First-principles data

Sr2Sc2Bi2P (I4/mmm) | r2SCAN+rVV10 | states at Fermi level with spin-orbit coupling: 0.70 per eV per atom
Sc3Ir2Zn (P4/mmm) | DFT-PBEsol | bulk modulus: 132 GPa
Mg3ZnO4 (#166), at 300 K | DFT (r2SCAN) | lattice thermal conductivity (a): 15 W/(m K) | lattice thermal conductivity (b): 15 W/(m K) | lattice thermal conductivity (c): 9.3 W/(m K)
Ni4InSn2Sb (#25) | hybrid DFT (HSE06) | density of states within about 0.2 eV of the Fermi level: 0.396 states/eV per atom
SrLaGa3 (#63) | r2SCAN with the coupling to phonons | Sommerfeld coefficient γ in r2SCAN, with any correction for spin-orbit coupling: 9.41 mJ/(mol K²)
MnRuP (#38) | DFT (r2SCAN) | mean Bader basin volume (Mn): 9.5 Å³ | mean Bader basin volume (Ru): 14.9 Å³ | mean Bader basin volume (P): 13.8 Å³
CaY3Ti4O12 (P1) | r2SCAN+U | mean Bader basin volume (Ca): 11.4 Å³ | mean Bader basin volume (Y): 12.2 Å³ | mean Bader basin volume (Ti): 7.6 Å³ | mean Bader basin volume (O): 12.7 Å³
Sc2GaAlN4 (#82), -1.5% uniaxial strain along [110] | MACE-MPA-0 (machine-learned potential) | volume: 12.8 Å³ per atom
C5FeO5 (C2/c), +2% biaxial strain in the (001) plane | HSE06+D3 | calculated band gap: 4.90 eV
Hf2N2Se (#194), Se-site As (AsSe) | r2SCAN with HSE06 band edges | transition level above valence band (+1/0): 0.01 eV | transition level below conduction band (+1/0): 1.46 eV | transition level above valence band (0/-1): 0.45 eV | transition level below conduction band (0/-1): 1.02 eV
Rb3La2NpTe6 (#12) | r2SCAN+rVV10 | electron mass (at 4° from a): 0.50 m_e | electron mass (along b): 0.67 m_e | electron mass (at 4° from the normal to the ab plane): 0.75 m_e
C21H19P (#1) | r2SCAN+rVV10 shifted to the HSE06 gap | refractive index at 589 nm (at 19° from b): 1.83 | refractive index at 589 nm (at 20° from a): 1.89 | refractive index at 589 nm (at 36° from c): 2.09
Cu3N (#221), N-site O (ON) | hybrid DFT (HSE06) | transition level above valence band (+1/0): 0.85 eV | transition level below conduction band (+1/0): 0.02 eV
I-Cu2WS4 | HSE12 | calculated band gap: 2.62 eV [measured: band gap 2.1 eV (powder, diffuse reflectance)]
Rb2AgRhF6 (#225) | DFT (r2SCAN) | energy above hull: 0.0 meV/atom | cohesive energy: 3.77 eV/atom | density: 5.04 g/cm³
HoAuPb (F-43m) | DFT (r2SCAN) | interband ε2 (3 eV): 14 | interband ε2 (5 eV): 7.4
Gd4TiO4Se4 (#12) | DFT (r2SCAN) | energy of formation: -2.89 eV per atom
BaYBO4 (#11) | DFT (r2SCAN) | bulk over shear modulus: 3.00 | longitudinal sound speed: 4.59 km/s | transverse sound speed: 2.20 km/s | mean sound speed: 2.48 km/s | Debye temperature: 315 K | minimum lattice thermal conductivity: 0.91 W/(m K)
La3RuSi3 (#12), (0 0 1) facet, outermost layer LaSi, subsurface La | DFT (r2SCAN) | work function: 2.54 eV
La2CuCoO6 (#148) | r2SCAN+U (remark: has imaginary modes; without LO-TO splitting) | top optical phonon: 619 cm⁻¹
ScNi4Sn (#216), compare: elements | RPBE | volume in RPBE: 14.16 Å³ per atom | formation energy in RPBE: -0.382 eV per atom [measured: volume 13.67 Å³/atom (diffraction)]
Tb2Au2In (#127) | DFT (r2SCAN) | interband ε2 (0.5 eV): 58 | interband ε2 (0.75 eV): 49 | interband ε2 (1 eV): 37 | interband ε2 (1.25 eV): 30 | interband ε2 (1.5 eV): 26 | interband ε2 (2 eV): 11
K4Au7Ge2 (#166) | DFT (r2SCAN) | plasma frequency: 2.58 eV | rms Fermi velocity: 5.27 ×10⁵ m/s | resistivity times mean free path: 42.7 ×10⁻¹⁶ Ω m² | lowest plasma frequency: 2.20 eV | highest plasma frequency: 3.20 eV | resistivity times mean free path along best axis: 29.7 ×10⁻¹⁶ Ω m²
Ba2SrLaS4 (#10) | r2SCAN+rVV10 | field gradient Vzz (Sr): 1.61 ×10²¹ V/m² | field gradient's asymmetry (Sr): 0.10 | quadrupole coupling size (Sr): 11.9 MHz | highest NQR line (Sr): 1.98 MHz | field gradient Vzz (La): 2.68 ×10²¹ V/m² | field gradient's asymmetry (La): 0.14